First-principles data

Crystal	Space group	System	expt.	Method	Remark	Average volume per atom [Å³/atom]
alpha-potassium tetrafluoroargentate(II)	-	-	volume 17.95 Å³/atom (200 K, diffraction)	r²SCAN	-	17.6
AlNbRh2	P4/mmm	-	-	r²SCAN	-	14.4
Ta3Ru	P4/mmm	-	-	HSE06	-	16.8
Mn3NaCl8	C2/m	-	-	r²SCAN+U+rVV10	-	23.1
Ga2PdSrGe	Cmcm	-	-	r²SCAN	-	20.2
monoclinic Cu2SiS3	Cc	-	-	r²SCAN	-	17.4
Ni7W6	R-3m	-	-	MEAM (force field)	-	12.4
Mg3Hg2Se5	I-4m2	+1.5% biaxial strain in the (001) plane	-	PBEsol	-	27.4
Zn2Si	Fm-3m	-	-	HSE06	-	17.1
Sc3RuSi3	Pnma	-	-	r²SCAN	-	17.1
Al3ZnCo4	P4/mmm	-	-	AM05	-	11.2
AgGeTeSe	P4mm	-	-	r²SCAN+rVV10	-	24.2
La2Rh2Ga	C2/c	-	-	r²SCAN	-	22.0
ordered Cs0.5Li0.5HgCl3	R-3	-	-	r²SCAN+rVV10	-	31.1
zinc monoselenide	I-43m	-	ZnSe (F-43m): volume 22.55 Å³/atom (diffraction)	LDA	-	27.8
Ti2MoB2	P4/mbm	-	-	r²SCAN	-	11.4
PdZn6Co	P4/mmm	at 15 GPa	-	r²SCAN	-	12.1
Pb31GeSe32	Pm-3m	no spin	-	r²SCAN+rVV10	-	28.7
Au2Si	Fm-3m	-	-	BLYP	-	20.1
HOF	P212121	-	-	rVV10	doubtful: two programs disagree under rVV10	9.3
Ti4Pt2B9	P3m1	no spin	-	r²SCAN	-	9.5
carbon	C2/m	-1% uniaxial strain along [100]	unstrained C (Fd-3m): volume 5.67 Å³/atom (diffraction)	SCC-DFTB (tight binding)	-	6.0
C14 Laves phase Fe2Nb	-	-	-	vdW-DF-cx	-	12.4
mercury monoxide	P63mc	-	HgO (Imm2): volume 16.13 Å³/atom (diffraction)	MACE-MPA-0 (machine-learned potential)	doubtful: it relaxed to a cell whose proportions differ from the given one's by over 8%	18.7
BaPd2GaSn	P4/nmm	-	-	r²SCAN	-	22.7
InAgTeSe	P21	-	-	PBEsol	-	30.2
Ni2Hf3Si3	Cmcm	-	volume 15.35 Å³/atom (diffraction)	r²SCAN	-	15.0
CuAlS2	R3m	-	CuAlS2 (I-42d): volume 18.38 Å³/atom (diffraction)	LAK	-	19.2
In3K	I-4m2	-	-	r²SCAN	-	34.4
Zr2CuC	Cmcm	-	-	r²SCAN	-	15.6
SnPt6Ti	P4/mmm	-	-	r²SCAN	-	15.7
Cu2CdSiSe2S2	Pmn21	random alloy	-	r²SCAN	-	20.7